## TlCuTiTe3 in P21/m
PBEsol results
formation energy per atom: -0.45 eV/atom

## beta-FeB in Pnma
RPA@PBEsol results
remark: doubtful: it includes the strain energy of another functional's geometry
formation energy per atom: -0.29 eV/atom
measured: formation enthalpy -71.13 kJ/mol (298 K)

## Cs2BaCaBr6 in Pmmn
r²SCAN+rVV10 results
formation energy per atom: -2.24 eV/atom

## intermetallic Y2Al3 in Fdd2
r2SCAN results
formation energy per atom: -0.50 eV/atom

## Cs3Sn2I2Cl5 in I4/mmm
r²SCAN+rVV10 results
formation energy per atom: -1.64 eV/atom

## intermetallic Ti4PdAg in Cmmm
HSE06 results
formation energy per atom: -0.27 eV/atom

## yttrium gold antimonide YAuSb in P6_3/mmc
r2SCAN results
formation energy per atom: -0.99 eV/atom

## C14H24F4N4Ti in P-1
r²SCAN+rVV10 results
formation energy per atom: -0.48 eV/atom

## YV4S8 in P63/mmc
r2SCAN results
formation energy per atom: -1.35 eV/atom

## intermetallic V3RuIr6 in P2_1/m
r2SCAN results
formation energy per atom: -0.49 eV/atom

## BaGeF6 in R-3m
PBE0 results
formation energy per atom: -3.25 eV/atom

## intermetallic LaNi4Ag in P-6m2
r2SCAN results
formation energy per atom: -0.11 eV/atom

## intermetallic Zr2Pd2Al in P4/mbm
r2SCAN results
formation energy per atom: -0.69 eV/atom

## mercury manganese sulfide HgMnS2 in R-3m
r2SCAN results
formation energy per atom: -0.58 eV/atom

## francium silver zirconium telluride Fr2Ag2ZrTe4 in C222
r²SCAN+rVV10 results
formation energy per atom: -0.91 eV/atom

## Ce(HSeO3)(SeO3) in Pca2_1
r²SCAN+rVV10 results
formation energy per atom: -1.71 eV/atom

## cotunnite-type PbBr2 in Pnma
HSE06 results
formation energy per atom: -1.00 eV/atom
measured: formation enthalpy -278.7 kJ/mol (standard enthalpy quoted from a thermochemical table)

## tin arsenide Sn4As3 in R-3m
revPBE+D3 results
formation energy per atom: -0.09 eV/atom

## CePtAl2 in Cmcm
r2SCAN results
formation energy per atom: -0.97 eV/atom

## CaTlTeI in R3m, two-dimensional (2D) nanosheet, 1-layer-thick film
r²SCAN+rVV10 results
formation energy per atom: -1.30 eV/atom

## ZnHg5Te6 in I222
HSE06 results
remark: doubtful: it includes the strain energy of another functional's geometry
formation energy per atom: -0.22 eV/atom

## Cs2K3AuP2 in P63/mmc
r²SCAN+rVV10 results
formation energy per atom: -0.49 eV/atom

## intermetallic La2Ag2In in P4/mbm
r2SCAN results
formation energy per atom: -0.43 eV/atom

## neodymium uranium selenide Nd2USe5 in Pnma
r²SCAN+rVV10 results
formation energy per atom: -1.99 eV/atom